Experimental results

When LaN (rock salt, Fm-3m, 8 atoms per cell) is measured, the volume of the unit cell is 147.7 Å³. When GaN (zinc blende, F-43m, Z = 4, grown on cubic substrate) is measured, the volume of the unit cell is 91.31 Å³. When Ho (hexagonal, P63/mmc, 2 atoms per cell) is measured, the volume of the unit cell is 62.38 Å³. Researchers measured Zn2SnO4 (inverse spinel, Fd-3m, 56 atoms per cell, X-ray powder diffraction) and found that its volume of the unit cell is 648.9 Å³. Researchers measured SiO2 (P63/mmc, 12 atoms per cell, diffraction) and found that its volume of the unit cell is 180.1 Å³. When MnSO3 (R-3, hexagonal axes, 90 atoms per cell, diffraction) is measured, the volume of the unit cell is 1153 Å³. When InPbRh3S2 (hexagonal, R-3m, hexagonal axes, Z = 3) is measured, the volume of the unit cell is 374.5 Å³. Researchers measured UGa3 (Cu3Au type, Pm-3m, Z = 1) and found that its volume of the unit cell is 77.13 Å³. Researchers measured TmNi2B2C (I4/mmm, 12 atoms per cell, 295 K, neutron diffraction) and found that its volume of the unit cell is 128.7 Å³. Researchers measured Ti (β (bcc), Im-3m, 2 atoms per cell) and found that its volume of the unit cell is 35.94 Å³. When TiO2 (P42/mnm, 6 atoms per cell, 300 K, diffraction) is measured, the volume of the unit cell is 62.37 Å³. Researchers measured RbCu4S3 (P4/mmm, Z = 1) and found that its volume of the unit cell is 144.6 Å³.